{"compound": "ZrRu2P2", "space_group": "I4/mmm, No. 139", "method": "r2SCAN", "volume [Å³ per atom]": 15}
{"compound": "Mn3Cr(PO4)4", "space_group": "Pm, No. 6", "method": "r²SCAN+U", "density [g/cm³]": 3.67}
{"compound": "AlBr3·6H2O", "space_group": "R-3c, No. 167", "method": "r²SCAN+rVV10 shifted to the HSE06 gap", "onset of direct absorption at 1 per μm [eV]": 5.78, "theoretical onset above band gap [eV]": 0.22, "onset of direct absorption at 10 per μm [eV]": 6.85, "direct absorption at 589 nm [per μm]": 0.00, "efficiency of an ideal solar cell 0.5 μm thick by direct absorption [%]": 0.0}
{"compound": "glassy Al–Mg–O (28.6 at.% Al, 14.3 at.% Mg and 57.1 at.% O)", "system": "Ti dopant on a Mg site (Ti_{Mg}), site-to-site average", "method": "HSE06", "remark": "this method failed its lab check; a learned potential made the glass; often metastable; the carrier often lies away from the defect", "transition level above valence band (0/-1) [eV]": 5.29, "transition level below conduction band (0/-1) [eV]": -0.11}
{"compound": "VCu2Au3", "space_group": "P4/mmm, No. 123", "method": "r2SCAN", "nearest neighbours (Cu–Au) [Å]": 2.66, "nearest neighbours (V–Au) [Å]": 2.79}
{"compound": "Cr2(CN2)3 (chromium(III) carbodiimide)", "space_group": "R-3c, No. 167", "method": "r2SCAN", "thermal expansion at 300 K (a) [ppm/K]": 8.2, "thermal expansion at 300 K (b) [ppm/K]": 8.2, "thermal expansion at 300 K (c) [ppm/K]": -2.4}
{"compound": "orthorhombic SrBi2Ta2O9(100)/cubic GaP(100) interface", "method": "r²SCAN+rVV10 with HSE06 band edges", "valence offset (film less substrate) [eV]": -2.32, "conduction offset (film less substrate) [eV]": -0.79}
{"compound": "Sc3PtGa2Al3", "space_group": "P-62m, No. 189", "method": "PBEsol", "bulk modulus [GPa]": 110}
{"compound": "MgCrRh2", "space_group": "P4/mmm, No. 123", "method": "r2SCAN", "elastic constant (C11) [GPa]": 222, "elastic constant (C12) [GPa]": 139, "elastic constant (C13) [GPa]": 113, "elastic constant (C33) [GPa]": 219, "elastic constant (C44) [GPa]": 104, "elastic constant (C66) [GPa]": 106}
{"compound": "Ba2Pt4CuAs3", "space_group": "P-4m2, No. 115", "method": "r2SCAN", "resistivity times mean free path along worst axis [×10⁻¹⁶ Ω m²]": 28.7}
{"compound": "LaBS3", "space_group": "Pna21", "measured": "band gap = 3.18 eV", "method": "HSE06", "theoretical band gap [eV]": 3.5}
{"compound": "La5SnTe4", "space_group": "I4/m, No. 87", "method": "r²SCAN+rVV10", "remark": "metallic, and in good metals electrons carry most of the heat", "bulk over shear modulus": 1.97, "longitudinal sound speed [km/s]": 3.88, "transverse sound speed [km/s]": 2.14, "mean sound speed [km/s]": 2.38, "Debye temperature [K]": 218, "minimum lattice thermal conductivity [W/(m K)]": 0.43}
{"compound": "MoRh6Ga", "space_group": "P4/mmm, No. 123", "method": "r2SCAN", "reflectance (450 nm) [%]": 72, "reflectance (550 nm) [%]": 74, "reflectance (633 nm) [%]": 69, "reflectance (650 nm) [%]": 68}
{"compound": "Y8MgC4", "space_group": "C2/m, No. 12", "method": "r2SCAN", "states at the Fermi level [per eV per atom]": 0.49}
{"compound": "Eu2IrGa3", "space_group": "P6_3/mmc, No. 194", "method": "r2SCAN", "unscreened plasma energy of free electrons [eV]": 2.05, "least unscreened plasma energy over polarisations [eV]": 1.92, "lowest plasmon [eV]": 13.88, "sunlight absorbed by an opaque piece [%]": 47, "daylight through a 10 nm film [%]": 26, "width of hyperbolic range [eV]": 0.00}
{"compound": "Rb2VBr2Cl4", "space_group": "I4/mmm", "method": "HSE06", "sizes of the largest moments within atomic spheres (V) [μB]": 0.96}
{"compound": "Cs3LiBr4", "space_group": "Pnma, No. 62", "method": "r²SCAN+rVV10", "theoretical least direct gap [eV]": 4.85}
{"compound": "CaZn2Br6·6H2O", "space_group": "C2/m, No. 12", "method": "r²SCAN+rVV10", "mean Bader charge (Ca) [e]": 1.70, "mean Bader charge (Zn) [e]": 1.03, "mean Bader charge (O) [e]": -1.24, "mean Bader charge (H) [e]": 0.61, "mean Bader charge (Br) [e]": -0.60}
{"compound": "Ag3Al(10-10) slab", "space_group": "R3, No. 146", "method": "r2SCAN", "surface energy [J/m²]": 1.2}
{"compound": "NaFeMo2O8 (sodium iron double molybdate)", "space_group": "C2/c, No. 15", "method": "r²SCAN+U", "hole mass (at 6° from a) [m_e]": 9.2, "hole mass (along b) [m_e]": 10}
{"compound": "V2Ni9Sn", "space_group": "P4/mmm, No. 123", "method": "r2SCAN", "resistivity times mean free path along worst axis [×10⁻¹⁶ Ω m²]": 46.9, "spin polarisation of current [%]": 14}
{"compound": "Ba4GaSbO8", "space_group": "Cmmm, No. 65", "method": "r2SCAN", "field gradient Vzz (Ga) [×10²¹ V/m²]": -13.5, "field gradient's asymmetry (Ga)": 0.00, "quadrupole coupling size (Ga) [MHz]": 55.9, "highest NQR line (Ga) [MHz]": 28.0, "field gradient Vzz (Sb) [×10²¹ V/m²]": -4.12, "field gradient's asymmetry (Sb)": 0.04}
{"compound": "C14H12O8Zn2", "space_group": "I41/a", "method": "r²SCAN+rVV10", "hole mass (in the ab plane) [m_e]": 5.3, "hole mass (along c) [m_e]": 2.9}
{"compound": "Ba3CrO5", "space_group": "I4/mcm, No. 140", "method": "HSE06", "electronic permittivity": 3.87, "refractive index": 1.97, "birefringence": 0.050, "reflectance below the gap": 0.106, "electronic polarisability [Å³ per formula unit]": 18.1}